Crystal & Space group & Case & measured & Theory & Result \\
\hline
InBeLa3S7 & No. 173 & at a temperature of 600 K & - & r2SCAN & frequency at which the normalised accumulated lattice thermal conductivity reaches 50% 34 1/cm; frequency at which the normalised accumulated lattice thermal conductivity reaches 90% 104 1/cm \\
Pd3Sr2As3 & No. 71 & - & - & r2SCAN & 4d-projected electron count per Pd site in the occupied bands 9.4; EF-referenced center of mass of the occupied Pd 4d partial DOS -3.05 eV; 4s-projected electron count per As site in the occupied bands 1.7; EF-referenced center of mass of the occupied As 4s partial DOS -11.34 eV; 4p-projected electron count per As site in the occupied bands 3.9; EF-referenced center of mass of the occupied As 4p partial DOS -3.40 eV \\
AuVNb2 & No. 40 & - & - & SevenNet-0 (machine-learned potential) & VRH shear modulus G 34.49 GPa; E_Hill 97.27 GPa; VRH Poisson's ratio 0.410; polycrystalline longitudinal sound velocity 4.651 km s⁻¹; shear sound speed (polycrystalline) 1.815 km s⁻¹; ΘD (elastic) 237.3 K \\
cesium hexafluorouranate(V) & No. 148 & - & volume 19.58 Å³/atom (diffraction) & SOGGA & atomic volume 19.4 A^3/atom \\
Er2GeSi2 & Immm & (010) surface & - & r2SCAN & E_surf 0.92 J/m² \\
FeMnNbTi & No. 216 & - & - & r2SCAN & average QTAIM atomic volume of Ti 9.5 Å3; average QTAIM atomic volume of Nb 14.2 Å3; average QTAIM atomic volume of Mn 14.7 Å3; average QTAIM atomic volume of Fe 15.5 Å3 \\
Hg3Te2S & No. 44 & - & - & Meep, on r2SCAN+rVV10 & 193 nm extinction ratio as a wire-grid polarizer 24.0 dB; WGP transmission T (λ = 193 nm) 29 % \\
Au2AgMg8 & No. 12 & - & - & r2SCAN & theoretical energy band gap 0.00 eV \\
CaY2Se2S2 & P2/m & (001) surface, ending in half a plane of Ca over Se, from the bulk band edges & - & HSE06 & surface ionisation energy 3.99 eV \\
Co3Mn4Ge & No. 187 & - & - & r2SCAN & calculated density 7.58 g/cm³; formation energy ΔEcp relative to the most competing phases 236 meV atom⁻¹; atomisation energy per atom 3.88 eV atom⁻¹; DOS at the Fermi level 0.49 per eV per atom \\
CsNaSn2Cl6 & R3 & - & - & PBEsol & formation energy from the elements -1.42 eV atom⁻¹ \\
ZnPb3S3Se & No. 160 & - & - & r2SCAN & theoretical energy band gap 0.42 eV \\